First-principles data

We ran PBE0 on KOCN [#46] and found that its computed least direct gap is 7.08 eV, its density is 2.03 g/cm³ and its energy above competing phases is 79 meV/atom.
We ran r²SCAN on Nd₃Ir₄Ge₁₃ [#223] and found that its volume is 19 Å³/atom.
We ran r²SCAN on Ba₂NpO₂N₂ [#139] and found that its mean electron mass is 1.00 m_e.
In the lab, InSe (rhombohedral, R3m) shows a density of 5.53 g/cm³. We ran r2SCAN+rVV10 on monoclinic InSe [C2/m] and found that its energy above hull is 14 meV/atom, its cohesive energy is 3.31 eV/atom and its density is 6.04 g/cm³.
We ran r²SCAN on KFe₂S₃ [#63] and found that its net moment is 0.0 μB/atom.
We ran r²SCAN on a configurationally random alloy of Ti₂In₀.₇₅Al₀.₂₅N [#194] and found that its mixing energy is 5.2 meV/atom, its interaction parameter is 0.111 eV per shared site, its density is 6.01 g/cm³ and its volume above Vegard's law is 0.0 %.
We ran HSE on HgCu₂SbSe₄ [#121] (remark: doubtful: the average over energy may be far from the value at the Fermi level itself, and can even change the other way) and found that its density of states within about 0.4 eV of the Fermi level is 0.275 states/eV per atom.
We ran r²SCAN on CoIr [#141] and found that its shear modulus is 127 GPa and its Young's modulus is 330 GPa.
We ran r²SCAN on U2Ga3Al [P63/mmc] and found that its plasma frequency is 2.27 eV, its rms Fermi velocity is 3.03 ×10⁵ m/s, its resistivity times mean free path is 34.3 ×10⁻¹⁶ Ω m², its lowest plasma frequency is 2.16 eV, its highest plasma frequency is 2.47 eV and its resistivity times mean free path along best axis is 27.0 ×10⁻¹⁶ Ω m².
Measurements on unstrained CdS (F-43m) find a volume of 24.81 Å³/atom (diffraction). We ran Stillinger-Weber (force field) on CdS [#136] (-1.2% uniaxial strain along [110]) and found that its volume is 27 Å³/atom.
We ran HSE on a Li dopant on a Zn site paired with a vacant In site in InGaZnO₄ [#10] (an ordered alloy) (remark: Li_Zn–v_In(-4) may not be converged; Li_Zn–v_In can rearrange into a lower defect) and found that its binding energy (positive if they attract) (Li_Zn(-1) + v_In(-3) → Li_Zn–v_In(-4)) is -1.05 eV.
When Hf₆PtSb₂ [#189] is calculated with the bands' velocities (r2SCAN, with PBEsol's spin-orbit correction), the plasma energy in r2SCAN, with any correction for spin-orbit coupling is 3.39 eV.
We ran HSE06 with spin–orbit coupling on the Ge₁₋ₓSnₓ (x = 0.125)/Si₁₋ₓGeₓ (x = 0.625) heterojunction on a (001) Ge substrate and found that its hole barrier from the first layer into the second is 0.473 eV and its computed second layer's gap is 0.719 eV.
When RuPS [#14] is calculated with HSE06 with spin–orbit coupling, the undoped Seebeck coefficient (600 K) is 218 μV/K and the undoped Seebeck coefficient (900 K) is 157 μV/K.
We ran r²SCAN on Cr₂MnIr₉ [#2] and found that its energy of formation is -0.2 eV/atom.
When BaCu₂HfS₄ [#23] is calculated with HSE, the computed least direct gap is 2.53 eV, the computed band gap with spin-orbit coupling is 2.32 eV and the computed least direct gap with spin-orbit coupling is 2.49 eV.